HSE06 hybrid DFT run on Al2 O3 in R-3, #148 finished: computed E_gap = 7.9 eV [experimental value: Al2 O3 (sapphire, R-3c): band gap 9.0 eV]
HSE06 hybrid DFT run on Ag3 S4 Si1 in Pmn2_1, #31 finished: computed E_gap = 0.0 eV
r2SCAN+rVV10 run on cubic Ag2MoO4 finished: computed E_gap = 2.4 eV [experimental value: optical gap 3.38 eV (the highest of five samples, the lowest being 3.30 eV, at an unstated temperature, by diffuse reflectance, on a powder)]
HSE06 hybrid DFT run on Sr2BiAlO6 in I4/m finished: computed E_gap = 2.3 eV
AM05 run on orthorhombic AgCNS, under uniaxial strain of -1% in the [001] direction finished: computed E_gap = 2.6 eV [experimental value: AgCNS (C2/c): band gap 3.4 eV (powder, nanostructure, diffuse reflectance)]
GW (G₀W₀@r2SCAN) run on Al1 N1 O2 Si1 in Cc, #9 finished: computed E_gap = 7.4 eV
HSE06 hybrid DFT run on (010)-oriented Fe1 Ga1 Ge1 surface in Fddd, #70, 6.4 Å thick film finished: computed E_gap = 0.0 eV
TM run on In3GaAl2As6 in P-4m2 finished: computed E_gap = 0.7 eV
r2SCAN meta-GGA run on half-Heusler ZrCoSb finished: computed E_gap = 1.2 eV
HSE06 hybrid DFT run on CaZnSi in Pnma finished: computed E_gap = 0.0 eV
HSE03+SOC run on Rb2TaF2Br4 in C2/m finished: computed E_gap = 0.0 eV
HSE06 hybrid DFT run on C19H16ClNO2 in P-1, #2 finished: computed E_gap = 3.7 eV
HSEsol run on ordered MoSSe0.5Te0.5, 2D form finished: computed E_gap = 1.8 eV
HSE06 hybrid DFT run on ordered Cs1.5Rb0.5KBi in P3m1, #156 finished: computed E_gap = 0.5 eV
HSE06 hybrid DFT run on ordered CaMgGe0.5Si0.5 in P-6m2, #187 finished: computed E_gap = 0.0 eV
DFT-LDA run on C1 Ge7 in Amm2, #38, (001) plane strained biaxially by +1.6% finished: computed E_gap = 0.0 eV
HSE06 hybrid DFT run on Li3YI6 in C2 finished: computed E_gap = 4.1 eV
rSCAN run on Au1 Ba2 P1 in Fm-3m, #225, (111) plane strained biaxially by +0.75% finished: computed E_gap = 0.9 eV
HSE06 hybrid DFT run on Cl6 In1 Ti1 in R-3, #148 finished: computed E_gap = 0.0 eV
SOGGA run on Co4 Pd1 Pt3 in Cm, #8, +2.25% shear deformation between [100] and [010] finished: computed E_gap = 0.0 eV
r2SCAN+U run on Am1 Ca1 Cr1 O4 in P-1, #2 finished: computed E_gap = 0.6 eV
HSE06 hybrid DFT run on MgxZn1−xSe (x = 0.622) in F-43m, #216, random-alloy phase finished: computed E_gap = 3.1 eV
r2SCAN meta-GGA run on Co1 In1 Ni1 Sb1 in Pmma, #51 finished: computed E_gap = 0.0 eV
HSE06 hybrid DFT run on ordered Mg0.25Zn0.75S0.25Se0.75 in P3m1, #156 finished: computed E_gap = 2.7 eV
G₀W₀@r2SCAN run on Bi1 I1 Se1 in Pnma, #62, structure from r2SCAN with the rVV10 vdW correction finished: computed E_gap = 2.4 eV [experimental value: band gap 1.29 eV (powder, diffuse reflectance)]
DFT (PBEsol) run on ordered Mg0.25Cd0.75Te in P-4m2, #115, in the unit cell of MgZn3Te4 finished: computed E_gap = 1.5 eV
HSE06 hybrid DFT run on Cs2NpSnS4 in P2/m finished: computed E_gap = 1.3 eV
HSE06 hybrid DFT run on Rb2YbCuCl6 in Fm-3m finished: computed E_gap = 1.3 eV
TASK run on HfZrS4 in P-3m1, +1.5% biaxial strain in the (0001) plane finished: computed E_gap = 1.7 eV
HSE06 hybrid DFT run on Be3 Mg1 Se1 Te3 in R3m, #160 finished: computed E_gap = 2.2 eV
r2SCAN meta-GGA run on Sr3Au6Sn2Si in P-3m1 finished: computed E_gap = 0.0 eV
HSE06 hybrid DFT run on RbNaNpBr6 in P-31c finished: computed E_gap = 3.1 eV